DFT results

Within r2SCAN meta-GGA, a nanosheet of indium(II) selenide (InSe) is found to have a unit-cell edge length a of 4.036 Å, a mean nearest-neighbour (NN) spacing of 2.651 Å and an out-of-plane distance between the outermost atoms of 5.328 Å.
Cs<sub>3</sub>Cu<sub>2</sub>I<sub>5</sub> in No. 62 was studied in r2SCANh, where its unit-cell edge length a equals 10.282 Å, its unit-cell edge length b equals 11.740 Å and its unit-cell parameter c equals 14.460 Å. As measured, it has a = 10.147, b = 11.675, c = 14.386 Å (diffraction, on the paper's own axes).
Within r2SCAN meta-GGA, LaZn<sub>3</sub>Al in No. 107 (-1.6% [110] uniaxial strain) is found to have a unit-cell edge length a of 4.316 Å, a unit-cell parameter c of 10.51 Å, a density ρ of 6.142 g/cm3, a mean nearest-neighbour (NN) spacing of 2.681 Å, a shortest Al–neighbor distance in the first coordination shell of 2.521 Å and a longest Al bond length in the first coordination shell of 2.564 Å.
Within DFT (PBEsol), Co2AlGe2 in P-3m1 is found to have a unit-cell edge length a of 4.022 Å and a unit-cell parameter c of 4.712 Å.